Computed values

Compound & Space group & System & Theory & Remark & Result & experimental value \\
\hline
Gd$_{5}$Rh$_{3}$ & P6$_{3}$/mcm & - & r²SCAN & - & avg. Bader vol. (Gd) 20.3 Å3; avg. Bader vol. (Rh) 29.7 Å3 & - \\
Cu4ScInAl2S4Se4 & C2 & +2% biaxial strain in the (100) plane, other dimensions held & HSE06 & - & computed minimum vertical band gap 2.013 eV & - \\
Ca3PBrCl2 & P4/mmm & - & revTPSS & - & computed VBM–CBM gap 1.82 eV & - \\
orthorhombic YF3 (010)/tetragonal Cu2ZnGeS4 (110) interface & - & - & r²SCAN+rVV10 & - & work of separation per unit area 0.20 J/m²; shortest nearest-neighbour distance across the interface 2.17 Å; interfacial dipole energy -0.19 eV & - \\
PdSbO4 & I41md & - & HSE06 & - & computed E$_{g}$ (one spin channel) 2.42 eV & - \\
Hf2In5 & P4/mbm & - & r²SCAN & - & formation energy -0.25 eV atom⁻¹ & - \\
CrMn$_{2}$InN & P4/mmm & - & r²SCAN & - & real part of the relative permittivity at 633 nm -0.84; ε$_{2}$ at 633 nm 18 & - \\
hP16-tungsten triboride & - & - & r²SCAN+SOC & - & average DOS within approximately ±0.4 eV of the Fermi level 0.084 states/eV per atom & - \\
C9H6AuClN3PS3 & P-1 & at 4 GPa & HSE06+D3 & - & atomic volume 11.8 A^3/atom & C9H6AuClN3PS3 (P-1) at ambient pressure: volume 14.09 Å³/atom (100 K, diffraction) \\
R-3m NaRhO2(0001) on F-43m SiC(111)B & - & - & r²SCAN+rVV10 with HSE06 band edges & - & hole barrier from NaRhO$_{2}$ into SiC -1.10 eV; electron barrier from SiC into NaRhO$_{2}$ -0.08 eV & - \\
Mg$_{2}$PtZn & P4/mmm & - & PET-MAD-S 1.6 (machine-learned potential) & - & atomic volume 16.1 A^3/atom & - \\
MnFe$_{4}$In$_{5}$O$_{15}$ & Cmcm & - & r²SCAN+U+rVV10 & the magnetic order is undecided & magnetic moment per atom 0.16 μB/atom & - \\